Calculations on Ca2Rh4PdSb3 (space group P-4m2) with DFT-r2SCAN yield an average volume per atom of 20.2 Å³ per atom.
With DFT-PBEsol, we obtain for ZrAuAl (space group #216) (-1% biaxial strain in the (001) plane) an average volume per atom of 20.1 Å³ per atom.
With DFT-r2SCAN, we obtain for Ag9In2Bi (space group #123) an average volume per atom of 19.1 Å³ per atom.
Calculations on Mg2Hg2ZnSe5 (space group I-4m2) with DFT-r2SCAN yield an average volume per atom of 26.8 Å³ per atom.
With r²SCAN+U+rVV10, we obtain for Ba16SrV7I48 (space group P-1) an average volume per atom of 39.9 Å³ per atom.
Calculations on rutile GeO2 (+1% uniaxial strain along [001]) with DFT-PBEsol yield an average volume per atom of 9.5 Å³ per atom. Measurements on unstrained GeO2 (P42/mnm) find a volume of 9.21 Å³/atom (diffraction).
Calculations on Sr2Zn2Al (space group #71) with DFT-r2SCAN yield an average volume per atom of 26.5 Å³ per atom.
With DFT-r2SCAN, we obtain for DyFe4Si2 (space group #58) an average volume per atom of 14.2 Å³ per atom.
Calculations on CsYHgF6 (space group Imma) with DFT-r2SCAN yield an average volume per atom of 21.6 Å³ per atom.
With DFT-r2SCAN, we obtain for Ag3ZnAl2 (space group #74) an average volume per atom of 16.0 Å³ per atom.
Calculations on Ba3Pr2UAs6 (space group #12) with r²SCAN+rVV10 yield an average volume per atom of 30.7 Å³ per atom.
Calculations on MnV5O12 (space group #1) with r²SCAN+U yield an average volume per atom of 9.8 Å³ per atom.